Computed values

[GGA-PBEsol] cubic In2Y6O in #225: lowest zone-center optical phonon frequency (negative if imaginary) = 59.29 cm⁻¹, isotropically averaged linear thermal expansion coefficient (TEC) at 300 K = 11.45 ppm/°C, Grüneisen coefficient at a temperature of 300 K = 1.374, constant-pressure heat capacity (Cp) at 300 K = 222.84 J/(mol K), entropy at 298.15 K = 349.56 J/(mol K)
[r2SCAN meta-GGA] LaYPtGa in Amm2: E_hull = 74 meV per atom, cohesive energy = 5.09 eV atom⁻¹, total DOS at the Fermi energy = 0.63 per eV per atom, bare electronic specific heat coefficient γ = 5.96 mJ/(mol K²), theoretical density = 8.21 g/cc, heat of formation with spin-orbit effects included = -0.937 eV atom⁻¹
[PBEsol+DMFT] cubic ordered NiSn1.25Ge0.75 in #215, +2.4% strain along [001], no Poisson relaxation: electronic heat capacity coefficient = 2.322 mJ/(mol K²)
[r2SCAN meta-GGA] MgSO4 in Cmcm, at 2.5 GPa: lowest zone-center optical phonon frequency (negative if imaginary) = 162.2 cm⁻¹, isotropically averaged linear thermal expansion coefficient (TEC) at 300 K = 10.05 ppm/°C, Grüneisen coefficient at a temperature of 300 K = 1.065, constant-pressure heat capacity (Cp) at 300 K = 94.02 J/(mol K), entropy at 298.15 K = 82.26 J/(mol K) [experiment: MgSO4 (Cmcm) at ambient pressure: linear thermal expansion coefficient = 12.5 10⁻⁶/K (300 K, neutron powder diffraction); MgSO4 (orthorhombic) at ambient pressure: standard entropy = 91.6 J/(mol K) (298 K); MgSO4 (phase not stated) at ambient pressure: heat capacity = 96.27 J/(mol K) (298 K)]
[r2SCAN+rVV10] a-Te-S-Si (40 at.% S and 8 at.% Si, balance Te) (remark: a learned potential made the glass): phonon contribution to the entropy at 300 K = 4.93 k_B per atom, zero-point vibrational energy (ZPVE) = 31.1 meV per atom
[PBEsol+DMFT] Ta2Ru in C2/m, -2.4% uniaxial strain along [100]: electronic heat capacity coefficient = 5.292 mJ/(mol K²)
[PBEsol+DMFT] orthorhombic Ni5PdIr in #44: electronic heat capacity coefficient = 69.958 mJ/(mol K²)
[PBEsol+DMFT] trigonal Ga3Co2 in #164: electronic heat capacity coefficient = 16.480 mJ/(mol K²)
[PET-OMAD-S (machine-learned potential)] tetragonal ordered Ba0.5Ca0.5Se in #123: isotropically averaged linear thermal expansion coefficient (TEC) at 300 K = 16.92 ppm/°C, Grüneisen coefficient at a temperature of 300 K = 1.745, constant-pressure heat capacity (Cp) at 300 K = 49.94 J/(mol K), entropy at 298.15 K = 87.46 J/(mol K)
[r2SCAN+rVV10] orthorhombic Swarts reagent (SbF3) in #62: constant-volume heat capacity at 50 K = 26.8 J/(mol K), constant-volume heat capacity at 100 K = 50.4 J/(mol K), constant-volume heat capacity at 200 K = 75.6 J/(mol K), constant-volume heat capacity at 298 K = 86.4 J/(mol K), constant-volume heat capacity at 600 K = 96.0 J/(mol K), constant-volume heat capacity at 1000 K = 98.4 J/(mol K) [experiment: SbF3 (Ama2): heat capacity = 90.2 J/(mol K) (298.15 K)]
[a learned potential, harmonic, on a structure that the potential relaxed and DFT didn't] orthorhombic PdKRbP2 in #63: upper-to-lower edge frequency ratio of the lowest phonon band gap (machine-learning potential, 1 if no gap) = 1.31, E_ZP (ML potential) = 30.1 meV per atom, MLIP vibrational entropy S_vib at 298 K = 190.0 J/(mol K)
[r2SCAN, harmonic] orthorhombic Sc5PS4 in #71: r2SCAN first phonon gap ω_top/ω_bottom (no gap = 1) = 1.25, E_ZPE (r2SCAN) = 42.5 meV per atom, vibrational entropy S_vib at 298 K (r2SCAN) = 259 J/(mol K)
[r2SCAN meta-GGA] hexagonal Sn4V6YGe2 in #191: E_hull = 14 meV per atom, cohesive energy = 4.44 eV atom⁻¹, total DOS at the Fermi energy = 0.46 per eV per atom, bare electronic specific heat coefficient γ = 14.0 mJ/(mol K²), theoretical density = 7.36 g/cc, heat of formation with spin-orbit effects included = -0.370 eV atom⁻¹
[r2SCAN meta-GGA] tetragonal PdLa2O4 in #130: constant-volume heat capacity at 50 K = 32.9 J/(mol K), constant-volume heat capacity at 100 K = 71.4 J/(mol K), constant-volume heat capacity at 200 K = 123.2 J/(mol K), constant-volume heat capacity at 298 K = 146.3 J/(mol K), constant-volume heat capacity at 600 K = 166.6 J/(mol K), constant-volume heat capacity at 1000 K = 171.5 J/(mol K)
[r2SCAN+rVV10] Cs2LiVS4 in Fddd: vibrational entropy at 50 K = 56.0 J/(mol K), vibrational entropy at 100 K = 122.4 J/(mol K), vibrational entropy at 200 K = 218.4 J/(mol K), vibrational entropy at 298 K = 285.6 J/(mol K), vibrational entropy at 600 K = 416.0 J/(mol K), vibrational entropy at 1000 K = 516.0 J/(mol K)
[r2SCAN meta-GGA] hexagonal AuV4GeC2 in #187: E_hull = 31 meV per atom, cohesive energy = 5.63 eV atom⁻¹, total DOS at the Fermi energy = 0.65 per eV per atom, bare electronic specific heat coefficient γ = 12.16 mJ/(mol K²), theoretical density = 8.55 g/cc, heat of formation with spin-orbit effects included = -0.490 eV atom⁻¹